DFT results

crystal & space group & case & method & remark & result & expt. \\
\hline
Ca2B6O11 & P21/c & F_O defect, Wyckoff position 4e (0.07, 0.2, 0.15), at the chemical potential limit most favorable to the defect & r2SCAN with HSE06 band edges & - & formation energy with Fermi level at valence band top (charge +1) -2.82 eV; formation energy with Fermi level at valence band top (charge 0) 3.09 eV; formation energy with Fermi level at valence band top (charge -1) 7.72 eV & - \\
MnTeF2 & R-3m & - & r2SCAN+U+rVV10 & - & wavelength (dip in reflectance) 580 nm; reflectance (dip in reflectance) 24 % & - \\
C14H14N4O4 & P-1 & - & r2SCAN+rVV10 & - & bulk modulus 20 GPa & - \\
SrPtGe & P213 & dilute P impurity & DFT (r2SCAN) & it replaces Ge & heat of solution at saturation -0.02 eV; change of volume -7.6 Å³ per solute atom & - \\
Zn5Bi & P6/mmm & - & DFT (r2SCAN) & - & mean Bader basin volume (Zn) 15.7 Å³; mean Bader basin volume (Bi) 28.3 Å³ & - \\
orthorhombic YCuS2(101) on an orthorhombic Na2S5(001) substrate & - & - & r2SCAN+rVV10 & - & work of separation 0.51 J/m²; shortest distance across 2.27 Å; interface dipole 0.96 eV & - \\
Cs3CdGaO4 & P212121 & temperature: 300, mass of: Cs, mass: 39.1 & Boltzmann equation in r2SCAN, with Cs's mass set to 39.1 & - & share of the lattice thermal conductivity that is tunnelling between modes at 300 K by the Boltzmann equation in r2SCAN, with one element's mass changed 43.95 %; share of the heat-carrying phonons' scattering that is by four-phonon collisions at 300 K by the Boltzmann equation in r2SCAN, with one element's mass changed 19.5 %; free path beyond which half of the heat is carried at 300 K by the Boltzmann equation in r2SCAN, with one element's mass changed 5.6 nm; lattice thermal conductivity along a at 300 K by the Boltzmann equation in r2SCAN, with one element's mass changed 0.69 W/(m K); lattice thermal conductivity along b at 300 K by the Boltzmann equation in r2SCAN, with one element's mass changed 1.28 W/(m K); lattice thermal conductivity along c at 300 K by the Boltzmann equation in r2SCAN, with one element's mass changed 0.62 W/(m K) & - \\
Pd8Zn2P & P4/mmm & - & DFT (r2SCAN) & - & resistivity times mean free path along worst axis 13.7 ×10⁻¹⁶ Ω m² & - \\
ZnHfS3 & R-3c & - & DFT (r2SCAN) & - & mean electronic relative permittivity 8.143; long-wavelength refractive index (mean over directions) 2.854 & - \\
Sr2SnO4 & P42/ncm & - & hybrid DFT (HSE06) & - & volume 14.8 Å³/atom & - \\
C4H10Sb & P-1 & - & hybrid DFT (HSE06) & - & theoretical least direct gap 1.88 eV; theoretical band gap with spin-orbit coupling 1.87 eV; theoretical least direct gap with spin-orbit coupling 1.87 eV & - \\
Pr2O2Te & I4/mmm & positive charge carriers (holes) & hybrid DFT (HSE06) & - & Seebeck coefficient at 900 K (doping 1e+18 per cm³) 753 μV/K; Seebeck coefficient at 900 K (doping 1e+19 per cm³) 555 μV/K; Seebeck coefficient at 900 K (doping 1e+20 per cm³) 357 μV/K; Seebeck coefficient at 900 K (doping 1e+21 per cm³) 166 μV/K & - \\
HfPo & P63/mmc & - & DFT (PBEsol) & doubtful & mean Fermi velocity 3.778 10⁵ m/s & - \\
PdHgAs (112) surface & I4/mmm & - & DFT (PBEsol) & - & surface energy 0.67 J/m2 & - \\
Al4GeHfO10 & Amm2 & - & DFT (r2SCAN) & - & lowest optical phonon at the zone centre (negative if imaginary) 107.3 cm⁻¹; mean electronic relative permittivity 3.282; long-wavelength refractive index (mean over directions) 1.812 & - \\
MnVO4·H2O & C2/c & - & hybrid DFT (HSE06) & - & sizes of the largest moments within atomic spheres (Mn) 3.28 μB & - \\
Ba2InTaO6 & Fm-3m & at 600 K & DFT (r2SCAN) & - & cubic forces at classical thermal displacements percent of harmonic 21; four phonon percent of heat carrying phonons scattering 22; tunnelling percent of conductivity 16 & - \\
Y5Zn2Sn & I4/mcm & - & DFT (r2SCAN) & - & electrons outside the atoms per formula unit 0.29 & - \\
MoNi9Zn2 & P4/mmm & - & DFT (r2SCAN) & - & volume 11.2 Å³/atom & - \\
monazite-type BiPO4 & - & O_i defect & r2SCAN with HSE06 band edges & further charges may be stable & transition level above valence band (+2/0) 1.04 eV; transition level below conduction band (+2/0) 4.29 eV; transition level above valence band (0/-2) 2.70 eV; transition level below conduction band (0/-2) 2.63 eV & - \\
K3SbO3 & P213 & - & DFT (r2SCAN) & - & electron effective mass 2.00 m_e & - \\
InSn2Bi (213) surface & I-42d & - & r2SCAN+rVV10 & - & surface energy 0.57 J/m2 & - \\
U2PdGa3 & P63/mmc & - & DFT (r2SCAN) & - & density 11.76 g/cm³; energy above competing phases 24 meV/atom; cohesive energy 4.38 eV/atom; states at Fermi level 0.66 per eV per atom & - \\
LaScCu2Ni2 & P-3m1 & - & DFT (PBEsol) & - & density of states within about 0.2 eV of the Fermi level 0.648 states/eV per atom & - \\
Ba3Ga2 & C2/c & - & DFT (r2SCAN) & - & plasma frequency 1.51 eV; rms Fermi velocity 2.49 ×10⁵ m/s; resistivity times mean free path 58.6 ×10⁻¹⁶ Ω m²; lowest plasma frequency 1.33 eV; highest plasma frequency 1.82 eV; resistivity times mean free path along best axis 43.6 ×10⁻¹⁶ Ω m² & - \\
EuScGe & I4/mmm & - & DFT (r2SCAN) & - & magnetic moment 0.00 μB/atom & - \\
NdCoGa & Pnma & - & DFT (r2SCAN) & - & density 7.77 g/cm³; energy above competing phases 75 meV/atom; states at Fermi level 0.53 per eV per atom & - \\
ZnBe2Te3 & Imm2 & - & r2SCAN+rVV10 & - & theoretical least direct gap 2.49 eV & - \\
Ca8Sn2Ge & C2/m & - & DFT (r2SCAN) & - & states at the Fermi level 0.51 per eV per atom & - \\
vacancy-ordered double perovskite Rb2WCl6 & Fm-3m & - & DFT (r2SCAN) & - & density 3.823 g/cm³; mean distance to the nearest neighbour 2.629 Å; lattice constant a 9.953 Å; mean distance from the W site to its 6 nearest neighbours 2.374 Å & a = 9.957 Å (293 K, diffraction) \\
BaSr4Au2O8 & I4/mmm & V_Ba defect, optimal growth conditions for forming the defect & r2SCAN with HSE06 band edges & further charges may be stable & formation energy with Fermi level at valence band top (charge -1) 3.32 eV; formation energy with Fermi level at valence band top (charge -2) 4.13 eV & - \\
AgGaAl5 & P4/mmm & - & DFT (r2SCAN) & - & wavelength (dip in reflectance) 720 nm; reflectance (dip in reflectance) 78 % & - \\